{"compound": "orthorhombic Re2LuBC", "space_group": "Cmcm, No. 63", "system": "pH: 7", "method": "a Pourbaix diagram (r2SCAN, with tabulated energies of ions and oxides)", "Pourbaix decomposition energy at pH 7 and 0 V [eV atom⁻¹]": 1.46, "atomic fraction lost to dissolution or gas evolution at pH 7 and 0 V (excluding O and H) [%]": 60, "volume of oxygen-bearing solid decomposition products relative to the original volume at 0 V and pH 7": 0.0}